DFT results

Task: estimate the HSE06 hybrid DFT result for La2HfPt3Ge4 in P-4m2.
Answer: theoretical band-gap energy 0.00 eV

Task: estimate the r2SCAN+rVV10 result for Tl2Ca(CO3)2 in R-3m.
Answer: theoretical E_g^dir (with SOC) 3.79 eV

Task: estimate the r2SCAN meta-GGA result for Ni2CoSe6 in Pbca.
Answer: G-modulus 54 GPa and Young's modulus 132 GPa

Q: What does r2SCAN meta-GGA give for ScNiRuSi2 in I-4m2?
A: The hyperbolic spectral bandwidth Δ(ħω) is 0.00 eV and the mean imaginary part of the interband dielectric function from 800 to 2500 nm is 32.

Task: estimate the r2SCAN meta-GGA result for YCo2AsN in Cmcm.
Answer: magnetic moment per atom 0.00 μB/atom

Q: What does r2SCAN meta-GGA give for hexagonal lanthanum oxysulfide?
A: The direction-averaged coefficient of linear thermal expansion (CLTE) at room temperature is 9.4 ppm/K, the mean coefficient of linear thermal expansion from 300 to 1000 K is 10.1 ppm/K, the mean linear CTE at room temperature (full QHA) is 9.8 ppm/K, the mean Gruneisen coefficient γ(300 K) is 1.57, the (∂P/∂T)_V at room temperature is 2.9 MPa/K and the zero-point lattice expansion ΔV/V is 0.50 % of volume.
As measured, it has a linear thermal expansion coefficient of 6 10⁻⁶/K (hexagonal, single crystal, along c).

Q: What does r2SCAN meta-GGA give for Cs2Au2Tl2O in C2/m?
A: The minimum thallium–oxygen bond distance d_min is 2.26 Å, the minimum Au–Au interatomic distance is 2.75 Å and the minimum cesium–oxygen bond distance d_min is 3.19 Å.

Q: What does r2SCAN with HSE06 band edges give for a Sc_Zr center in zirconium dioxide in P42/nmc (in the growth that favours it most)?
A: The defect formation energy of the +1 charge state for E_F at the valence band edge is 0.11 eV, the defect formation energy of the 0 charge state for E_F at the valence band edge is 2.00 eV and the defect formation energy of the -1 charge state for E_F at the valence band edge is 2.88 eV.

Q: What does r2SCAN meta-GGA give for SrPdIrO6 in P-31c?
A: The mean Bader basin volume V_Bader of Sr is 17.7 Å3, the mean Bader basin volume V_Bader of Pd is 11.1 Å3, the mean Bader basin volume V_Bader of Ir is 10.8 Å3 and the mean Bader basin volume V_Bader of O is 14.3 Å3.

Q: What does r2SCAN meta-GGA give for thallium metavanadate in Pbcm?
A: The mean net atomic charge of Tl from Bader analysis is 0.85 e, the mean net atomic charge of V from Bader analysis is 2.24 e and the mean net atomic charge of O from Bader analysis is -1.03 e.

Task: estimate the BEEF-vdW result for MgScPdCu in F-43m.
Answer: theoretical band-gap energy 0.00 eV

Task: estimate the r2SCAN+rVV10 result for La5BiS4 in I4/mmm.
Answer: imaginary dielectric function ε_2 (interband only) at 0.5 eV 34, imaginary dielectric function ε_2 (interband only) at 0.75 eV 10, imaginary dielectric function ε_2 (interband only) at 1 eV 5.6, imaginary dielectric function ε_2 (interband only) at 1.25 eV 3.4, imaginary dielectric function ε_2 (interband only) at 1.5 eV 2.9 and imaginary dielectric function ε_2 (interband only) at 2 eV 3.2

Q: What does r2SCAN+rVV10 give for Fr3Ca2I7 in I4/mmm?
A: The electric field gradient (EFG) V_zz at calcium nuclei is -0.32 ×10²¹ V/m², the asymmetry parameter of the electric field gradient at Ca is 0.00, the Ca quadrupolar coupling constant C_Q (absolute value) is 0.320 MHz and the position of the highest-frequency peak in the calcium NQR spectrum is 0.069 MHz.

Q: What does r2SCAN+rVV10 give for Nb2PtSe2S4 in C2/m?
A: The compression modulus is 44 GPa.

Task: estimate the PET-OMat-S (machine-learned potential) result for tetragonal triuranium silicide.
Answer: formation energy from the elements -0.26 eV/atom
As measured, it has a formation enthalpy of -100 kJ/mol (fluorine bomb calorimetry).

Task: estimate the DFT-LDA result for Sc4SbTeSeS in P2/m.
Answer: density of states within about 0.4 eV of the Fermi energy 0.468 states/eV per atom and maximum zone-centre phonon frequency ω_max of the modelled cell 342.6 cm-1